We ran PBE on ordered KI$_{0.75}$Br$_{0.25}$ (space group No. 221) and found that its formation energy referenced to the Fm-3m phases of KI and KBr is 11.13 meV per atom.

Experiment gives unstrained K2PtBr4 (P4/mmm) a highest zone-centre phonon of 232 cm⁻¹ (powder, far-infrared transmission). We ran PBEsol on potassium tetrabromoplatinate (space group No. 123) ((001) plane strained biaxially by -2%) (remark: without LO-TO splitting) and found that its top zone-centre optical mode is 239 cm⁻¹.